Simulation summary

With r2SCAN meta-GGA, we obtain for Er$_2$ZrNi$_2$ intermetallic (P$\bar{1}$, #2) an enthalpy of formation of -0.34 eV/atom.
With mBEEF, we obtain for the niobium tungsten molybdenum selenide NbWMoSe$_6$ (Cm, #8) (remark: doubtful: it includes the strain energy of another functional's geometry) an enthalpy of formation of -0.61 eV/atom.
Calculations on cubic double perovskite barium zinc tungstate with PBE+D3 yield an enthalpy of formation of -2.52 eV/atom.
Calculations on Mg$_3$HgS$_2$Te$_2$ (Cm, #8) with DFT (PBEsol) yield an enthalpy of formation of -0.88 eV/atom.
Calculations on the lanthanum palladium platinum germanide La$_6$PdPt$_3$Ge$_4$ (C2, #5) with DFT (PBEsol) yield an enthalpy of formation of -0.94 eV/atom.
Calculations on SrCdSn2O6 (R3) with HSE06 hybrid DFT yield an enthalpy of formation of -1.84 eV/atom.
Calculations on monoclinic K3Ho2ErSe6 (C2/m) with r2SCAN+rVV10 yield an enthalpy of formation of -2.05 eV/atom.
With PET-OMAD-S (machine-learned potential), we obtain for the magnesium cadmium zinc telluride Mg$_2$CdZnTe$_4$ (Cm, #8) an enthalpy of formation of -0.59 eV/atom.
Calculations on LuAl intermetallic (Pm$\bar{3}$m, #221) with DFT (PBEsol) yield an enthalpy of formation of -0.39 eV/atom.
Calculations on the strontium platinum tin arsenide Sr$_2$Pt$_4$Sn$_3$As (P$\bar{4}$m2, #115) with r2SCAN meta-GGA yield an enthalpy of formation of -0.82 eV/atom.
Calculations on Y$_3$IrAg$_2$ intermetallic (P$\bar{3}$m1, #164) with r2SCAN meta-GGA yield an enthalpy of formation of -0.57 eV/atom.
Calculations on FeCoNiCuSr$_2$N$_4$ (I4/mmm, #139) with r2SCAN meta-GGA yield an enthalpy of formation of -0.39 eV/atom.
Calculations on pucherite (bismuth vanadate) with r2SCAN meta-GGA yield an enthalpy of formation of -2.11 eV/atom.
With MS-PBEl, we obtain for CsAgF4 (P4/mmm) (remark: doubtful: it includes the strain energy of another functional's geometry) an enthalpy of formation of -1.62 eV/atom.
With r2SCAN+rVV10, we obtain for C$_2$H$_2$F$_3$KO$_4$S (P2$_1$/c, #14) an enthalpy of formation of -1.45 eV/atom.
With r2SCAN+rVV10, we obtain for C$_{16}$H$_{12}$F$_3$NO$_4$S (P$\bar{1}$, #2) an enthalpy of formation of -0.39 eV/atom.
Calculations on NaGa3Te5 (R32) with r2SCAN+rVV10 yield an enthalpy of formation of -0.56 eV/atom.
Calculations on a random mixed crystal of (Bi$_x$Sb$_{1-x}$)$_2$MgO$_6$ (x = 0.75) (P4$_2$/mnm, #136) with r2SCAN meta-GGA yield an enthalpy of formation of -1.52 eV/atom.
Calculations on Ba$_2$EuCu$_6$Al$_3$ intermetallic (C2/m, #12) with HSE06 hybrid DFT yield an enthalpy of formation of -0.22 eV/atom.
Calculations on ScTaRu (Pmmm) with TPSS (remark: doubtful: it includes the strain energy of another functional's geometry) yield an enthalpy of formation of -0.29 eV/atom.
With MS-B86bl, we obtain for barium magnesium fluoride (Cmcm, #63) (remark: doubtful: it includes the strain energy of another functional's geometry) an enthalpy of formation of -3.56 eV/atom.
With r2SCAN meta-GGA, we obtain for Ag3Pd (Pm-3m) an enthalpy of formation of -0.07 eV/atom.
Calculations on zinc-blende indium antimonide (F$\bar{4}$3m, #216) with r2SCAN+rVV10 yield an enthalpy of formation of -0.20 eV/atom. In the lab, it shows a formation enthalpy of -30.5 kJ/mol.
With r2SCAN meta-GGA, we obtain for VWRuPt intermetallic (Pmmm, #47) an enthalpy of formation of -0.28 eV/atom.
Calculations on a random mixed crystal of ZnSn$_x$Ge$_{1-x}$P$_2$ (x = 0.5) (I$\bar{4}$2d, #122) with r2SCAN meta-GGA yield an enthalpy of formation of -0.27 eV/atom.
With r2SCAN meta-GGA, we obtain for a random mixed crystal of Zn$_x$Sn$_{1-x}$O (x = 0.633) (P6$_3$mc, #186) (remark: The cell didn't keep the structure that is given, since its atoms moved up to 1.8 Å from their sites, the atoms of one kind of site moved 0.42 Å together and it was strained by 6%, so its values are those of a distorted form) an enthalpy of formation of -1.39 eV/atom.
Calculations on the rubidium potassium thallium fluoride Rb$_2$KTlF$_6$ (C2/m, #12) with r2SCAN meta-GGA yield an enthalpy of formation of -2.66 eV/atom.
With r2SCAN meta-GGA, we obtain for HfZrRu$_2$Bi$_2$ intermetallic (P$\bar{4}$m2, #115) an enthalpy of formation of -0.32 eV/atom.
Calculations on RbH$_3$Se$_2$O$_6$ (P2$_1$2$_1$2$_1$, #19) with revTPSS yield an enthalpy of formation of -0.97 eV/atom.
Calculations on MnAsTe (P2$_1$/c, #14) with r2SCAN meta-GGA yield an enthalpy of formation of -0.30 eV/atom.
With r2SCAN meta-GGA, we obtain for the hafnium niobium arsenide HfNb$_2$As (Cmcm, #63) an enthalpy of formation of -0.62 eV/atom.
Calculations on the hafnium zirconium carbide Hf$_2$Zr$_2$C (P4/mmm, #123) with SevenNet-0 (machine-learned potential) yield an enthalpy of formation of -0.39 eV/atom.